With DFT-PBE, we obtain for NiZr(BO3)2 [R-3] a calculated band-gap energy of 1.72 eV.

With PBEsol+DMFT at 600 K with a fixed double counting, paramagnetic, we obtain for SrMn2Si2 [I4/mmm] (double counting: fixed, kelvin: 600) a band gap of the paramagnetic state from DMFT of 0.0 eV, a maximum persistent local magnetic moment along one axis in the paramagnetic state (DMFT) of 3.2 μB and a largest instantaneous local magnetic moment along one axis from DMFT of 3.42 μB.

With r2SCAN+U, we obtain for KNiMnOF5 [Imm2] a magnetic moment of 0.56 μ_B/atom.

Calculations on matlockite-type BiOCl with optB86b-vdW yield a formation enthalpy of -1.46 eV/atom. In the lab, it shows a formation enthalpy of -87.3 kcal/mol (298 K).

With DFT-PBEsol, we obtain for β-brass (CuZn) [Pm-3m] ((111) in-plane biaxial strain of +1%) a basal-plane resistivity scaling figure of merit (ρ0λ) of 7.061 10⁻¹⁶ Ω m², a product of resistivity and electron mean free path along the c direction of 7.028 10⁻¹⁶ Ω m², a strain energy per atom of 1.886 meV/atom and a half-trace of the in-plane stress tensor (compression negative) of 2.638 GPa.

With DFT-PBE, we obtain for C [Fd-3m] ((001) in-plane biaxial strain of +1.6%) an orientationally averaged effective hole mass (harmonic average) of 0.336 m_e, a strain energy per atom of 10.11 meV/atom and a half-trace of the in-plane stress tensor (compression negative) of 17.25 GPa. As measured, unstrained C (diamond, Fd-3m) has a hole mass of 1.1 m_e (300 K).

Calculations on Li2LuYO4 [P2_1] with hybrid DFT (HSE06) yield a V/N of 12.6 Å³ per atom.

With r2SCAN+rVV10, we obtain for AlAs a formation enthalpy of -0.61 eV/atom. When it is measured, the formation enthalpy is -116.3 kJ/mol (cubic, 298 K).

With SevenNet-l3i5+D3(BJ) (machine-learned potential), we obtain for a two-dimensional crystal of GaS [P6_3mc] (2-layer slab) a cleaving energy of 0.30 J m⁻².

Calculations on NaCdSb3O6 [P3] with GW (G0W0 from r2SCAN) yield a calculated band-gap energy of 3.19 eV.

With r2SCAN+rVV10, we obtain for Sr3UO6 [P21/c] a formation enthalpy of -3.39 eV/atom. In the lab, Sr3UO6 (P21) shows a formation enthalpy of -3263.5 kJ/mol, or -3.3824 eV/atom (single crystal, 298.15 K, solution calorimetry).

Calculations on orthorhombic perovskite NaCoF3 with r2SCAN+U yield a crystal density of 3.94 g cm⁻³ and an E_hull (compound itself excluded from the hull) of -23 meV/atom.

With GW (G0W0 from PBE), we obtain for LaScO3 [P3m1] a calculated lowest direct bandgap of 5.594 eV. In experiments on LaScO3 (Pnma), the band gap is 6.0 eV (onset of optical conductivity).

Calculations on AlRhO3 [P6_3/mmc] with DFT (r2SCAN) yield a clamped-ion dielectric permittivity ε(∞) of 5.81, a minimum optical phonon frequency at q = 0 of 98 cm⁻¹, a highest phonon frequency at Γ with the non-analytical term correction of 774 cm⁻¹ and a mean infrared-active phonon frequency of 504 cm⁻¹.

Calculations on Sc2Hf2Os3Pt [P4/mmm] with DFT (r2SCAN) yield a V/N of 17.0 Å³ per atom.

With optB86b-vdW, we obtain for GeTe [P63/mmc] (remark: doubtful: the gap is so narrow that the bands may be inverted) an orientationally averaged effective hole mass (harmonic average) of 0.068 m_e. As measured, GeTe (R3m) has a hole mass of 0.3 m_e (2e+20 carriers per cm³, density-of-states).

Calculations on Pb [I4_1/amd] with DFT (r2SCAN) (remark: doubtful: the cell is unstable against strain in DFT) yield an elastic tensor component C11 of -8.39 GPa, an elastic tensor component C12 of 114.6 GPa, an elastic tensor component C13 of 26.12 GPa, an elastic tensor component C33 of 74.43 GPa and an elastic tensor component C44 of 6.82 GPa.

With GFN1-xTB (tight binding), we obtain for beta-tin Si [I41/amd] (+4.5% uniaxial strain along [110]) a lowest zone-center optical phonon frequency (negative if imaginary) of 119.7 cm⁻¹.

With hybrid DFT (HSE06), we obtain for CsCu2Sc3Te6 [C2/m] a calculated band-gap energy of 0.75 eV.

Calculations on BaGe2As2 [P42mc] with DFT (r2SCAN) yield a V/N of 26.9 Å³ per atom. Experiment gives it a volume of 26.26 Å³/atom (diffraction).

With DFT (r2SCAN), we obtain for CsBF4 [Pnma] a centre of gravity of the occupied Cs p-orbital PDOS of -3.41 eV and an energy gap above the Cs p band of 1.15 eV.

Calculations on Fe2PdNi [P4/mmm] with DFT (r2SCAN) yield a calculated band-gap energy of 0.00 eV.

With DFT-PBEsol, we obtain for BaCd2Pb2 [I4/mmm] a crystal density of 8.48 g cm⁻³ and an electronic DOS g(EF) of 0.44 per eV per atom.

With r2SCAN+rVV10, we obtain for Hg4SiS6 [Cc] a calculated EP at the smallest direct gap of 2.41 eV.